| formula | space group | system | method | result | experimental value |
|---|---|---|---|---|---|
| L21 TaNi<sub>2</sub>Ga | - | - | WC | density of states within about 0.2 eV of the Fermi energy 0.546 states/eV per atom; average electron speed at the Fermi level 3.664 10⁵ m/s | - |
| tetragonal Rb<sub>7</sub>Ni<sub>2</sub>F<sub>11</sub> | I4/mmm | - | DFT (r2SCAN) | density ρ 4.23 g/cm³; decomposition energy (negative if stable) 11 meV per atom; E<sub>coh</sub> 3.96 eV atom⁻¹ | - |
| hexagonal HfTiB<sub>4</sub> | P6/mmm | - | DFT (r2SCAN) | net magnetization 0.00 μ_B/atom | - |
| marcasite ruthenium diphosphide | - | - | GW (G0W0 from PBEsol) | computed min. direct gap 1.474 eV | - |
| KAlSeS | Pna21 | - | DFT (PBE) | computed minimum direct band gap 2.95 eV | - |
| tetragonal KZnAs | P4/nmm | - | DFT (PBE) | density ρ 3.96 g/cm³; E<sub>coh</sub> 2.09 eV atom⁻¹; electronic density of states at the Fermi level N(E<sub>F</sub>) 0.03 per eV per atom | - |
| monoclinic Na<sub>3</sub>SnF<sub>5</sub> | P2/m | - | DFT (r2SCAN) | computed band gap 0.38 eV | - |
| tetragonal TlBa<sub>2</sub>TaO<sub>6</sub> | I4/m | - | hybrid DFT (HSE06) | computed band gap 3.77 eV | - |
| cubic antiperovskite K<sub>3</sub>OI | - | at 2 GPa | DFT (r2SCAN) | reciprocal of the direction-averaged inverse hole effective mass 1.326 m₀ | - |
| Ag4Ni3MnO8 | R-3m | - | DFT (r2SCAN) | density ρ 7.13 g/cm³; E<sub>coh</sub> 4.21 eV atom⁻¹; electronic density of states at the Fermi level N(E<sub>F</sub>) 0.307 per eV per atom | - |
| monoclinic Tl<sub>2</sub>WO<sub>4</sub> (thallium tungstate) | C2 | - | r2SCAN+rVV10 | net magnetization 0.00 μ_B/atom | - |
| orthorhombic Li<sub>2</sub>NiO<sub>2</sub> | - | - | hybrid DFT (HSE06) | computed band gap 3.82 eV | - |
| hexagonal Zr<sub>4</sub>Ti<sub>5</sub>Al<sub>3</sub> | P-6m2 | - | DFT (r2SCAN) | density ρ 5.02 g/cm³; decomposition energy (negative if stable) 77 meV per atom; E<sub>coh</sub> 4.97 eV atom⁻¹; electronic density of states at the Fermi level N(E<sub>F</sub>) 0.83 per eV per atom | - |
| tetragonal ZrTiN<sub>2</sub> | P4/mmm | 1 + 1 superlattice | DFT (r2SCAN) | density of states within about 0.4 eV of the Fermi energy 0.417 states/eV per atom; orientationally averaged unscreened plasma frequency 7.747 eV; intraband plasma energy for polarisation parallel to the basal plane 7.740 eV; bare c-axis plasma frequency ω<sub>p</sub>,c 7.760 eV; direction-averaged ρλ 6.468 10⁻¹⁶ Ω m²; (ρλ)_ab 6.534 10⁻¹⁶ Ω m² | - |
| tetragonal potassium manganese fluoride | I4/mcm | element: K | r2SCAN+U | average binding energy of the K atoms 4.09 eV atom⁻¹; V<sub>avg</sub> for 100% K extraction 4.09 V; relative volume increase over the lattice with all potassium extracted 44.7 %; energy above competing phases after complete K removal -113 meV per atom; average voltage for complete potassium deintercalation 4.09 V | - |
| hexagonal SiC (silicon carbide) | P6<sub>3</sub>/mmc | -2% uniaxial strain along [11-20] | DFT-LDA | volume per atom 8.2 A^3/atom | unstrained SiC (R3m): volume = 10.36 Å³/atom (diffraction) |
| ThRh3C | Pm-3m | - | r2SCAN, from the optical spectrum | plasma frequency ω<sub>p</sub> of the free electrons 3.37 eV | - |
| K5As2O4(N3)3 | P1 | - | DFT-LDA | density ρ 2.57 g/cm³ | - |
| CaF2-type platinum dialuminide | - | +1.5% biaxial strain in the (110) plane | DFT (r2SCAN) | density of states within about 0.2 eV of the Fermi energy 0.378 states/eV per atom; average electron speed at the Fermi level 10.24 10⁵ m/s; average in-plane normal stress (+ tensile, − compressive) 2.427 GPa | - |
| tetragonal PdPtBi<sub>4</sub> | P4/mmm | - | r2SCAN+rVV10, from the optical spectrum | plasma frequency ω<sub>p</sub> of the free electrons 5.64 eV | - |
| rhombohedral K<sub>4</sub>ZnAs<sub>2</sub> | R-3m | - | r2SCAN+rVV10 | volume per atom 35.7 A^3/atom | volume = 36.67 Å³/atom (293 K, diffraction) |
| tetragonal VSb<sub>2</sub> (vanadium diantimonide) | I4/mcm | - | DFT (r2SCAN) | maximum local magnetic moment 2.14 Bohr magnetons; net magnetization 0.00 T; spin polarization ratio at the Fermi energy (absolute value) 0.0 %; energy advantage of parallel spin alignment over the best alternative arrangement -67.9 meV per magnetic atom | - |
| cubic TiMo<sub>2</sub>Al | Fm-3m | - | DFT (r2SCAN) | volume per atom 15.4 A^3/atom | - |
| Ge–30% Si alloy with gallium doping of 10^15.2 cm⁻³, grown at 700 °C under a hydrogen partial pressure of 10^−2 bar and post-annealed at 675 °C | - | - | VASP (PBEsol) | log10 of the p-type carrier density in 1/cm³ 18.89; supersaturation (μ − μ<sub>sat</sub>) -1.51 eV | - |